Simulation summary

r²SCAN gives monoclinic Y6CuS5 in C2/m, no. 12 a bulk elastic modulus of 86 GPa.
r²SCAN gives orthorhombic ZnAl2 in Pnma, no. 62 a ⟨V_Bader⟩(Zn) of 17.0 Å3 and a ⟨V_Bader⟩(Al) of 14.9 Å3.
r²SCAN+rVV10 with HSE06 band edges predicts that a vacant barium site (VBa) in orthorhombic BaLaAuTeSe2 in Cmcm, no. 63 (under the most favorable growth conditions for the defect) has a defect formation energy at the valence band maximum (q = +2) of 2.76 eV, a defect formation energy at the valence band maximum (q = 0) of 2.09 eV, a defect formation energy at the valence band maximum (q = -1) of 2.11 eV and a defect formation energy at the valence band maximum (q = -2) of 2.22 eV.
r²SCAN+rVV10 gives P-43m Cu3VSe4(100) on F-43m BeSe(100) a shortest distance across the interface of 2.27 Å.
r²SCAN predicts that monoclinic Co2PS3 in P21, no. 4 has a V/N of 14 Å³ per atom.
r²SCAN+rVV10 gives orthorhombic CsRb2SrBr5 in Immm, no. 71 a V/N of 42 Å³ per atom.
r²SCAN+rVV10 gives orthorhombic Cs2PtBr3Cl in Amm2, no. 38 a hole eff. mass (a direction) of 5.8 mₑ, a m*h,∥c of 20 mₑ and an effective mass of holes in the b direction of 22 mₑ.
r²SCAN predicts that tetragonal NiPdPtCu in P4mm, no. 99 has a calculated band gap including spin-orbit coupling of 0.00 eV.
PBEsol+DMFT predicts that VCd3 in Pm-3m (-1% uniaxial strain along [110]) (remark: not the ground state) has a calculated Eg of 0.0 eV.
PBEsol+SOC predicts that trigonal Fe3Al2Ge in P-3m1, no. 164 (lattice fixed to that of Fe3Al2Si) has a calculated Eg of 0.0 eV.
r²SCAN gives rhombohedral TaVC2 in R-3m, no. 166 a Ta 5d partial density of states at the Fermi level per eV per Ta atom of 0.23, a V 3d partial density of states at the Fermi level per eV per V atom of 0.91 and a C 2p partial density of states at the Fermi level per eV per C atom of 0.12.
r²SCAN gives tetragonal Pt2Ge in P4/nmm, no. 129 a resistivity–mean free path product along the worst axis of 51.3 ×10⁻¹⁶ Ω m².
r²SCAN predicts that monoclinic Ca2Pt2Al3Sn in Cm, no. 8 has a resistivity–mean free path product along the worst axis of 22.2 ×10⁻¹⁶ Ω m².
r²SCAN+rVV10 gives C28H30N4NiO8 in P-1 a magnetic moment per atom of 0.0 Bohr magnetons per atom.
r²SCAN gives Sr2Cu2HfS5 in C2/m an electric field gradient Vzz at Sr of 5.27 ×10²¹ V/m², a Sr quadrupolar asymmetry parameter ηQ of 0.40, an absolute value of the nuclear quadrupole coupling constant of strontium of 38.8 MHz, a highest-frequency Sr NQR line of 6.39 MHz, an electric field gradient Vzz at Cu of 2.12 ×10²¹ V/m² and a Cu quadrupolar asymmetry parameter ηQ of 0.34.
r²SCAN predicts that tetragonal LaNi2GeP in P4/nmm, no. 129 has a C11 of 221 GPa, a C12 of 73.9 GPa, a C13 of 105 GPa, a C33 of 201 GPa, a C44 of 96.0 GPa and a C66 of 59.1 GPa.
r²SCAN+U predicts that monoclinic Ba2Cu2SbO6 in C2/m, no. 12 has an electric field gradient Vzz at Ba of -2.74 ×10²¹ V/m², a Ba quadrupolar asymmetry parameter ηQ of 0.51, an absolute value of the nuclear quadrupole coupling constant of barium of 15.6 MHz, a highest-frequency Ba NQR line of 8.15 MHz, an electric field gradient Vzz at Cu of 7.03 ×10²¹ V/m² and a Cu quadrupolar asymmetry parameter ηQ of 0.32.
r²SCAN predicts that the (211) surface plane of orthorhombic MnPdGe in Ima2, no. 46 has a γ_surf of 1.2 J/m2.
r²SCAN gives D88 Zr5Si3 a cell length a of 7.994 Å and a lattice constant c of 5.571 Å. Measurements on Zr5Si3 (P63/mcm) find a = 7.886, c = 5.558 Å (Mn5Si3 type).
r²SCAN predicts that orthorhombic SrRh3Si2 in Imma, no. 74 has an electric field gradient Vzz at Sr of 8.62 ×10²¹ V/m², a Sr quadrupolar asymmetry parameter ηQ of 0.12, an absolute value of the nuclear quadrupole coupling constant of strontium of 63.6 MHz, a highest-frequency Sr NQR line of 10.6 MHz, an electric field gradient Vzz at Si of -3.29 ×10²¹ V/m² and a Si quadrupolar asymmetry parameter ηQ of 0.68.
r²SCAN gives orthorhombic K2Rb2TeSe in Imma, no. 74 a calculated lowest direct bandgap of 2.467 eV.
r²SCAN predicts that the (101) surface plane of tetragonal Mn2FeGa in P4/mmm, no. 123 has an E_vac − EF of 4.2 eV.
r²SCAN gives NpSbSe in P4/nmm a DOS near EF (about ±0.4 eV) of 0.359 states/eV per atom, a spin polarization near EF of 80.88 % and a max. atomic spin moment ms of 3.758 Bohr magnetons.
r²SCAN shifted to the HSE06 gap predicts that trigonal RaPbSn in P3m1, no. 156 has a long-wavelength limit of the optical refractive index n∞ of 7.14, an optical dielectric constant of 51.0, a n at 589 nm of 4.08, a birefringence Δn at long wavelengths of 2.465, a birefringence (λ = 589 nm) of 0.774 and a direct optical absorption onset E_onset at 1 μm⁻¹ of 0.20 eV.
PBEsol predicts that cubic InNbO4 in F-43m, no. 216 (remark: without LO-TO splitting) has a highest Γ-point phonon frequency of 973 cm^-1. In the lab, InNbO4 (P2/c) shows a highest zone-centre phonon of 817 cm⁻¹ (powder, Raman spectroscopy).
r²SCAN+rVV10 predicts that tetragonal Fr4TiSe4 in I-42m, no. 121 has an electron effective mass in the ab plane of 3.1 mₑ and an electron effective mass along the c axis of 2.5 mₑ.
r²SCAN+rVV10 predicts that monoclinic Rb2BiNpTe4 in P2/m, no. 10 has a modulus of the Np atomic spin moment with SO coupling of 3.71 Bohr magnetons.
r²SCAN predicts that monoclinic NaCoVSe3 in P21/m, no. 11 has an electronic DOS at the Fermi energy of 0.27 per eV per atom.
r²SCAN predicts that rhombohedral CrTiN2 in R-3m, no. 166 has an electronic DOS at the Fermi energy of 0.25 per eV per atom.
r²SCAN predicts that hexagonal Zr6PtBi2 in P-62m, no. 189 has an electronic DOS at the Fermi energy of 0.63 per eV per atom.
r²SCAN gives Rb2NaLiZn2O4 in Cm a total (electronic + ionic) dielectric constant of 10.
MACE-MPA-0 (machine-learned potential) gives triclinic RbSnSe2S in P-1, no. 2 a formation enthalpy of -0.7 eV/atom.